crystal  symmetry  case  method  remark  result  observed
Hf4GaP  P4/mcc  -  r²SCAN  -  absorption of a small sphere in water (400 to 700 nm) 15 μm²/μm³; absorption of a small sphere in water (700 to 1350 nm) 4.9 μm²/μm³  -
rhombohedral As1 Ca8 I4 P3  R-3m, no. 166  vacancy on the P sublattice (V_P), at the defect's most favorable μ limit  r2SCAN+rVV10 with HSE06 band edges  further charges may be stable  formation energy with Fermi level at valence band top (charge +3) -2.23 eV; formation energy with Fermi level at valence band top (charge +2) -2.30 eV; formation energy with Fermi level at valence band top (charge +1) -1.35 eV  -
AuGeTe  P1  -  r2SCAN+rVV10  -  permittivity at 633 nm (ε1) 11; permittivity at 633 nm (ε2) 21  -
Co3Cu5In16  P4/mmm  -  r²SCAN  -  bulk modulus 73 GPa  -
RbNa2MnI6  P1  -  r2SCAN+U+rVV10  -  volume 39 Å³ per atom  -
orthorhombic O11 Zr6  Pmm2, no. 25  holes  HSE06+SOC  -  Seebeck coefficient at 600 K (doping 1e+18 per cm³) 608 μV/K; Seebeck coefficient at 600 K (doping 1e+19 per cm³) 410 μV/K; Seebeck coefficient at 600 K (doping 1e+20 per cm³) 213 μV/K; Seebeck coefficient at 600 K (doping 1e+21 per cm³) 66 μV/K  -
cubic Cu1 Ir1 Mg1 Ti1  F-43m, no. 216  -  HSE  -  calculated band gap 0.0 eV  -
monoclinic Li1 S3 Sb1 Sr1  P2_1/c, no. 14  -  r²SCAN  -  electrons per atom (filled shells, Sb 5s) 1.8; band centre from the valence band top (filled shells, Sb 5s) -8.30 eV; electrons per atom (filled shells, Sb 5p) 2.5; electrons per atom (filled shells, S 3p) 5.0; band centre from the valence band top (filled shells, S 3p) -2.05 eV  -
orthorhombic Al2 As1 Ga1 In1 Sb3  Amm2, no. 38  -  vdW-DF2  without LO-TO splitting  top optical phonon 286 cm⁻¹  -
tetragonal C1 Hg1 Ni1 Rh2  P4/mmm, no. 123  -  GGA-PBEsol  -  lowest optical phonon at the zone centre (negative if imaginary) 90.21 cm⁻¹  -
gamma-Nb4N3  -  600 K  r²SCAN  -  median free path (heat carriers) 13 nm; median speed (heat carriers) 2.6 km/s; median lifetime (heat carriers) 5.9 ps  -
tetragonal Nb4 Zn5  I4/mmm, no. 139  -  r²SCAN  -  mean Bader basin volume (Nb) 16.6 Å³; mean Bader basin volume (Zn) 15.6 Å³  -
orthorhombic Co1 Ge2 Ni1  Pmc2_1, no. 26  -  r²SCAN  metallic, and in good metals electrons carry most of the heat  electronic thermal conductivity by Wiedemann Franz at 300 K 21 W/(m K); bulk over shear modulus 1.81; longitudinal sound speed 5.57 km/s; transverse sound speed 3.14 km/s; mean sound speed 3.49 km/s; Debye temperature 441 K; minimum lattice thermal conductivity 1.2 W/(m K)  -
monoclinic Hf1 Li4 O6 V1  C2, no. 5  -  r2SCAN+U  -  quadrupole coupling size (V) 6.65 MHz; highest NQR line (V) 1.42 MHz  -
hexagonal C2 In1 Ti4 Zn1  P-6m2, no. 187  -  r²SCAN  -  electrons per atom (filled shells, Ti 3d) 2.8; band centre from the Fermi level (filled shells, Ti 3d) -2.11 eV; electrons per atom (filled shells, Zn 3d) 10; band centre from the Fermi level (filled shells, Zn 3d) -6.76 eV; electrons per atom (filled shells, In 5s) 1.2; band centre from the Fermi level (filled shells, In 5s) -5.48 eV  -
germanium monosulfide (100) with a platinum(100) overlayer  -  -  r2SCAN+rVV10  this method failed a lab check: work of separation  work of separation 2.17 J/m²  -
monoclinic Al2 Ga1 In1 Sb4  Cm, no. 8  -  GAM  doubtful: it includes the strain energy of another functional's geometry  energy of formation 0.2 eV per atom  -
ZnSb2O6  C2/m  at 10 GPa  r²SCAN  -  calculated band gap 1.4 eV  ZnSb2O6 (P42/mnm) at ambient pressure: band gap = 3.31 eV (single crystal, 295 K, UV-vis absorption edge)
rhombohedral Co3 Ni1 Y2  R-3m, no. 166  (01-12) face, a half layer of CoNi termination above Y  r²SCAN  -  outer atoms move out from slab middle (Ni) -0.34 Å; outer atoms move out from slab middle (Co) -0.32 Å  -
rhombohedral Ge7 Sn1 Te8  R3m, no. 160  holes  r2SCAN+SOC  The undoped crystal's own electrons and holes change the coefficient by 10 μV/K or more up to 10¹⁸ per cm³ at 600 K and up to 10¹⁹ at 900 K, and the second set's often at heavier doping and lower temperature too. Those values hang on the gap, and on giving electrons and holes the same relaxation time. r2SCAN usually makes a gap too narrow. HSE06 gives these bands a gap of 0.53 eV  highest power factor over relaxation time (300 K) 18 ×10¹⁰ W/(m K² s); highest power factor over relaxation time (600 K) 47 ×10¹⁰ W/(m K² s); highest power factor over relaxation time (900 K) 70 ×10¹⁰ W/(m K² s)  -
monoclinic Fe2 La2 O5 S2  C2/m, no. 12  -  r²SCAN  -  mean spins with what they induce (Fe) 5 μB  -
orthorhombic Cr2 Er1 O8 Sm1  F222, no. 22  -  r2SCAN+U  4f levels left out  calculated least direct gap 0.60 eV  -
Ag5F4I  I4/m  -  PET-MAD-S 1.6 (machine-learned potential)  -  volume 17 Å³ per atom  -
monoclinic strontium thiocyanate (Sr(SCN)2)  C2/c, no. 15  Cl-on-S substitution (Cl_S)  r2SCAN with HSE06 band edges  -  zero phonon line (electron capture at charge +1) 3.10 eV; classical barrier to nonradiative capture (electron capture at charge +1) 0.04 eV  -